Calculated properties

| Formula | Space group | Theory | Remark | Result | experimental value |
|---|---|---|---|---|---|
| Fe$_{2}$La$_{2}$SrO$_{7}$ | I4mm | r2SCAN+U | without LO-TO splitting | top zone-centre optical mode 634 cm⁻¹ | - |
| monoclinic Ga$_{2}$Se$_{3}$ | - | PBEsol | - | length of lattice vector a 6.659 Å; b lattice parameter 11.674 Å; lattice constant c 6.644 Å; lattice angle β 108.83 degrees | a = 6.661, b = 11.652, c = 6.649 Å (X-ray powder diffraction, on the paper's own axes) |